Computed values

| formula | symmetry | system | method | remark | result | experiment |
|---|---|---|---|---|---|---|
| zinc-blende InP | F-43m | -1.2% uniaxial strain along [111] | HSE03 | - | calculated lowest direct bandgap 1.249 eV | unstrained InP (cubic (-43m), F-43m): band gap = 1.35 eV |
| LiGaTiO<sub>4</sub> | Imma | - | r2SCAN | - | mass density 4.50 g cm⁻³; energy relative to competing phases 60 meV/atom; cohesive energy of the solid 5.57 eV/atom | - |
| Os<sub>3</sub>As<sub>2</sub>P<sub>4</sub> | Pmn2<sub>1</sub> | - | r2SCAN | - | net magnetic moment μ 0.00 μB per atom | - |
| KAuO | Cmcm | - | r²SCAN+rVV10 | - | net magnetic moment μ 0.00 μB per atom | - |
| As<sub>3</sub>S<sub>6</sub>I | P-1 | - | r²SCAN+D4 | - | mass density 3.20 g cm⁻³ | - |
| CaIrSi3 | I4mm | - | PBEsol | - | formation energy from the elements -0.68 eV/atom | - |
| HgGeF<sub>6</sub> | R-3 | - | HSE06 | - | calculated band gap 4.91 eV | - |
| petedunnite (CaZnSi2O6) | C2/c | - | PBE | - | V/N 11.6 A^3/atom | volume = 11.10 Å³/atom (298 K, diffraction) |
| Li5MgSnSb | R3m | - | HSE06 | - | calculated band gap 0.33 eV | - |
| LiCu<sub>3</sub>O<sub>2</sub> | R-3m | - | PBE+D3(BJ) | - | directional harmonic mean hole mass ⟨1/m<sub>h</sub>*⟩⁻¹ 0.502 m_0 | - |
| K5Sb4 | C2/m | - | r²SCAN+rVV10 | - | width of the transparency window above the lowest plasmon 1.14 eV; spectral bandwidth of optical hyperbolicity 0.29 eV; chroma C* 3; CIELAB lightness 57; colour coordinate a* 3; colour coordinate b* 0.00 | - |
| Ba<sub>2</sub>LaCu<sub>3</sub>O<sub>6</sub> | P4/mmm | - | r2SCAN | - | mass density 6.36 g cm⁻³; energy relative to competing phases -19 meV/atom; cohesive energy of the solid 5.16 eV/atom; D(E<sub>F</sub>) 0.14 per eV per atom | - |
| γ''-FeN | - | - | PBE | - | net magnetic moment μ 0.00 μB per atom | - |
| Dy2ScS3 | I4/mmm | - | PBEsol | 4f levels left out | calculated band gap 0.00 eV | - |
| alpha-rhombohedral B | - | +1.2% shear strain between [1-100] and [0001] | PBE | - | directional harmonic mean hole mass ⟨1/m<sub>h</sub>*⟩⁻¹ 0.282 m_0 | unstrained B (β-rhombohedral, R-3m): hole mass = 1.8 m_e |
| Ni<sub>3</sub>Si | Pm-3m | +0.8% uniaxial strain along [111] | PBEsol | - | Fermi-surface average of v<sub>F</sub> 1.659 10⁵ m/s; unscreened plasma energy averaged over polarisation directions 1.829 eV; bare in-plane plasma frequency ω<sub>p</sub>,ab 1.836 eV; intraband plasma energy for polarisation parallel to the c axis 1.816 eV; ρ<sub>0λ</sub> averaged over transport directions 24.58 10⁻¹⁶ Ω m²; resistivity–mean free path product in the basal plane 24.35 10⁻¹⁶ Ω m² | - |
| BaGd2O2F4 | P-3m1 | - | PBE | - | V/N 15.9 A^3/atom | - |
| ordered K<sub>1.5</sub>Li<sub>1.5</sub>P | R-3m | - | LAK | - | calculated direct band gap 2.10 eV | - |
| Ruddlesden-Popper Eu<sub>2</sub>TiO<sub>4</sub> | - | - | PBE | - | net magnetic moment μ 1.98 μB per atom | - |
| PaAu2Al2 | I4/mmm | element: Au | PBEsol, harmonic | - | DFT-PBEsol per-axis ⟨u²⟩^(1/2) of Au at T = 298 K 0.094 angstrom | - |
| HoRu3C | Pm-3m | - | r2SCAN | - | formation energy from the elements -0.27 eV/atom | - |
| CdGe(PO<sub>4</sub>)<sub>2</sub> | C2/m | temperature: 300 | r2SCAN | - | r2SCAN Boltzmann-transport lattice thermal conductivity κ<sub>l</sub> along the best-conducting direction at 300 K 6.23 W/mK; isotopically pure average lattice thermal conductivity at 300 K (r2SCAN, BTE) 4.03 W/mK; mean relative phonon linewidth at 300 K (BTE, r2SCAN) 2.4 %; cutoff MFP giving half of the total lattice thermal conductivity at 300 K by the BTE with the r2SCAN meta-GGA 6.4 nm | - |
| La<sub>4</sub>Pt<sub>2</sub>Au | Fdd2 | - | r2SCAN | - | mass density 9.61 g cm⁻³; energy relative to competing phases 24 meV/atom; cohesive energy of the solid 5.35 eV/atom; D(E<sub>F</sub>) 1.13 per eV per atom | - |
| Ti<sub>2</sub>N<sub>2</sub>IF | C2/c | - | r²SCAN+rVV10 | - | V/N 17.9 A^3/atom | - |
| SrCdAsH | P3m1 | - | r2SCAN | - | V/N 21.4 A^3/atom | - |
| In<sub>2</sub>AlNP<sub>2</sub> | Imm2 | - | r2SCAN | - | V/N 19.8 A^3/atom | - |
| zinc blende MgTe | - | - | PBE | - | mass density 3.66 g cm⁻³; energy relative to competing phases 1 meV/atom; cohesive energy of the solid 2.84 eV/atom | MgTe (phase not stated): density = 3.86 g/cm³, cohesive energy = 571 kJ/mol (heats of formation) |
| TlSnBrF<sub>2</sub> | Amm2 | - | the Bethe-Salpeter equation (on r²SCAN's bands) | - | E<sub>b</sub>^BSE (lowest singlet exciton) 0.265 eV; energy separation from S<sub>1</sub> to the first bright excitonic state 0.000 meV | - |
| NaVO<sub>3</sub> | Cc | - | r2SCAN | - | V/N 11.0 A^3/atom | NaVO3 (Pnma): volume = 13.85 Å³/atom (diffraction) |
| TaWMoRu | F-43m | - | r2SCAN | - | elastic modulus C<sub>44</sub> 117.4 GPa; unscreened plasma energy averaged over polarisation directions 4.782 eV; ρ<sub>0λ</sub> averaged over transport directions 10.11 10⁻¹⁶ Ω m²; Voigt-Reuss-Hill Poisson ratio ν<sub>VRH</sub> 0.308; speed of sound (longitudinal, polycrystalline) 5.495 km/s; transverse acoustic velocity v<sub>T</sub> in polycrystalline form 2.893 km/s | - |
| LiMg2In | I4/mmm | wavelength: 250, thickness: 10 | PBE | - | smallest eigenvalue of the plasma frequency tensor 6.14 eV; energy E<sub>pl</sub> of the lowest-lying plasmon 10.74 eV; CIELAB lightness 91; spectral bandwidth of optical hyperbolicity 0.00 eV | - |
| KCuThSe<sub>3</sub> | Cmcm | - | r2SCAN | - | formation energy from the elements -1.55 eV/atom | - |